1. 2H-NbSe2: PBEsol+DMFT at 600 K with a fixed double counting, paramagnetic DMFT bandgap Eg in the PM phase 0.0 eV, correlation-induced mass enhancement calculated with DMFT 1.21, Sommerfeld coefficient γ per formula unit from DMFT 8.5 mJ/(mol K²), largest DMFT instantaneous local moment m_inst along the spin quantisation axis 1.71 μ_B, largest dynamically screened local magnetic moment along a single axis in the paramagnetic phase (DMFT) 0.29 μ_B; vs experiment: band gap = 0 eV (a metal, no gap), Sommerfeld coefficient = 19.08 mJ/(mol K²) (from 0.6 to 10 K, by relaxation calorimetry, on a single crystal)
2. Zr2ZnP (#38): r²SCAN E_hull 68 meV/atom, atomisation energy per atom 5.00 eV/atom, density of states at the Fermi level 0.55 per eV per atom, band-structure Sommerfeld coefficient γ_band 5.20 mJ/(mol K²), ρ_calc 6.57 g/cc
3. Ca2Ni6SnC (#166): PBEsol+DMFT electronic specific heat coefficient 17.17 mJ/(mol K²)
4. Nb2Co3Ga (P63/mmc): r²SCAN, harmonic, at constant volume isochoric heat capacity at 298 K from r2SCAN harmonic lattice dynamics 138.6 J/(mol K)
5. Ni2Pt (#141): r²SCAN E_hull 5 meV/atom, atomisation energy per atom 5.09 eV/atom, density of states at the Fermi level 1.20 per eV per atom, band-structure Sommerfeld coefficient γ_band 8.49 mJ/(mol K²), ρ_calc 14.04 g/cc, ΔHf (incl. SOC) -0.092 eV/atom
6. Li3As (#194), element: Li: r²SCAN, harmonic, at constant volume isochoric heat capacity at 298 K from r2SCAN harmonic lattice dynamics 85.2 J/(mol K)
7. LaCo2Al (#166): r²SCAN E_hull 88 meV/atom, atomisation energy per atom 4.46 eV/atom, density of states at the Fermi level 0.65 per eV per atom, band-structure Sommerfeld coefficient γ_band 6.12 mJ/(mol K²), ρ_calc 5.93 g/cc
8. TiIrGe (#216): PET-OMAD-S (machine-learned potential) orientation-averaged linear thermal expansion coefficient αL(300 K) 8.430 ×10⁻⁶ K⁻¹, Grüneisen parameter at room temperature 1.812, heat capacity at room temperature under constant pressure 71.52 J/(mol K), standard entropy at 298.15 K 102.42 J/(mol K)
9. ThBiSb (#129): r²SCAN+rVV10 E_hull 0.0 meV/atom, atomisation energy per atom 4.74 eV/atom, density of states at the Fermi level 0.32 per eV per atom, band-structure Sommerfeld coefficient γ_band 2.25 mJ/(mol K²), ρ_calc 10.14 g/cc, ΔHf (incl. SOC) -0.836 eV/atom
10. BaLa4Ag5 (#123): r²SCAN E_hull 20 meV/atom, atomisation energy per atom 3.46 eV/atom, density of states at the Fermi level 0.80 per eV per atom, band-structure Sommerfeld coefficient γ_band 18.8 mJ/(mol K²), ρ_calc 7.09 g/cc
11. RbIrCdIn2 (#123): r²SCAN E_hull 0.0 meV/atom, atomisation energy per atom 3.02 eV/atom, density of states at the Fermi level 0.19 per eV per atom, band-structure Sommerfeld coefficient γ_band 2.30 mJ/(mol K²), ρ_calc 7.16 g/cc, ΔHf (incl. SOC) -0.278 eV/atom
12. rhombohedral perovskite LaNiO3: r²SCAN E_hull 0.0 meV/atom, atomisation energy per atom 5.91 eV/atom, density of states at the Fermi level 0.12 per eV per atom, band-structure Sommerfeld coefficient γ_band 1.40 mJ/(mol K²), ρ_calc 7.24 g/cc; vs experiment: Sommerfeld coefficient = 11.7 mJ/(mol K²) (on a single crystal), density = 7.219 g/cm³ (rhombohedral)